First-principles data

crystal & symmetry & system & theory & remark & result & experiment \\
\hline
C14 Mg2Sr & - & - & DFT-r2SCAN & - & shear modulus 17.6 GPa; modulus of elasticity 43.5 GPa; Poisson's coefficient ν 0.23; theoretical density 2.40 g cm⁻³; incompressibility K 27.2 GPa; universal anisotropic index 0.14 & - \\
LaO6RuSr2 & P-1, no. 2 & - & B3PW91 & not the ground state & calculated electronic band gap 2.45 eV & - \\
Ge9La2 & Pmmn, no. 59 & - & DFT-r2SCAN & - & bulk resistivity times mean free path along the axis where the product is largest 102 ×10⁻¹⁶ Ω m² & - \\
MnZr & Fd-3m, no. 227 & - & DFT-r2SCAN & - & total magnetic moment per atom 0.10 Bohr magnetons per atom & - \\
AgNbO3 & R3c, no. 161 & - & DFT-HSE06 & - & calculated minimum direct energy gap 3.57 eV & AgNbO3 (Pbcm): optical gap = 2.8 eV (roughly, at an unstated temperature, by optical absorption, on a polycrystal) \\
CaSn5 & Immm, no. 71 & - & DFT-r2SCAN & - & mean Ca Bader volume 15.7 Å³; mean Sn Bader volume 30.6 Å³ & - \\
scheelite-type MoO4Sr & I41/a, no. 88 & La replacing Sr & r2SCAN with HSE06 band edges & further charges may be stable & emission linewidth at 300 K for hole capture by the 0 charge state 0.69 eV & - \\
Co2P & Pm & - & DFT-r2SCAN & - & elastic stiffness C46 -2.8 GPa & - \\
AgAl2La3 & P4/mmm, no. 123 & - & DFT-r2SCAN & - & density of states at the Fermi energy 0.56 per eV per atom & - \\
CoPd12Pt3 & P4/mmm, no. 123 & - & DFT-r2SCAN & - & μ_0M_s 0.40 T; electron spin polarisation at εF -52 % & - \\
CaPt5Sn2 & Immm, no. 71 & - & DFT-r2SCAN & - & CIELAB lightness L* 83; CIE a* -2; b* coordinate in CIELAB colour space 5; CIELAB chroma C* 5 & - \\
calcite-type BO3Sc & - & - & G₀W₀@r2SCAN, with spin-orbit coupling where it matters, at 300 K & - & hole DOS effective mass (G0W0) 13.30 m0 & - \\
In2S5Zn2 & R3m, no. 160 & Br replacing S (next to 1 Zn), substitution level 1/20 & BEEF-vdW & doubtful: it includes the strain energy of another functional's geometry & energy of substitution 0.35 eV & - \\
InIr2Mg8 & C2/m, no. 12 & - & DFT-r2SCAN & - & heat of formation -0.21 eV/atom & - \\
Mn3O8Zn2 & C2/m, no. 12 & absolute temperature 300 K & r2SCAN+U & - & intragrain lattice thermal conductivity along a for a grain size of 100 nm 4.6 W/(m K); κL ∥ b (within one 100 nm grain) 7.6 W/(m K); grain-interior phonon thermal conductivity parallel to c at 100 nm grain size 9.0 W/(m K) & - \\
Fe4K2O7 & P-31m, no. 162 & - & r2SCAN+U & - & maximum on-site magnetic moment 3.98 μ_B; μ_0M_s 0.00 T; energy advantage of parallel spin alignment over the best alternative arrangement -269 meV per magnetic atom & - \\
C34H20F4O2 & P-1, no. 2 & pressurized to 6 GPa & HSE06+D3(BJ) & - & calculated minimum direct band gap 1.500 eV & - \\
BC3CrTi2V & Cmcm, no. 63 & - & DFT-r2SCAN & - & maximum on-site magnetic moment 0.70 μ_B; μ_0M_s 0.00 T; absolute value of the spin polarization at EF 0.00 %; energy advantage of parallel spin alignment over the best alternative arrangement -9 meV per magnetic atom & - \\
CaO8Pu3Rb4 & R-3m, no. 166 & - & DFT-r2SCAN & - & minimum plutonium–oxygen bond distance d_min 2.33 Å; minimum calcium–oxygen bond distance d_min 2.44 Å; minimum rubidium–oxygen bond distance d_min 2.88 Å & - \\
La4N4PdZn & Cmmm, no. 65 & - & SevenNet-0 (machine-learned potential) & - & compression modulus 100 GPa & - \\
OSbSc2 & Pmmn, no. 59 & - & DFT-r2SCAN & - & density of states at the Fermi energy 0.40 per eV per atom & - \\
ZrMo2O8 & C2/m & O vacancy, site 4i at 0.16 0 0.28 & r2SCAN+rVV10 with HSE06 band edges & further charges may be stable & zero-phonon line energy E_ZPL for capture of a hole by the defect with charge +1 2.98 eV; mean phonon energy of the q → q + 1 hole-capture transition with q = +1 83 meV; luminescence peak if a centre of charge +1 captures a hole radiatively 1.78 eV & - \\
Ni2ScSi3 & I4/mmm, no. 139 & - & DFT-r2SCAN & - & plasma frequency 3.99 eV; square root of the mean-square Fermi velocity 4.83 ×10⁵ m/s; ρ·λ 16.4 ×10⁻¹⁶ Ω m²; ωp,min 2.39 eV; maximum plasma frequency 4.58 eV; ρ0λ along the best axis 12.8 ×10⁻¹⁶ Ω m² & - \\
In3La2Ru2 & P-1, no. 2 & - & DFT-r2SCAN & - & elastic stiffness C45 -1.0 GPa; elastic stiffness C46 2.3 GPa; elastic stiffness C56 -3.9 GPa & - \\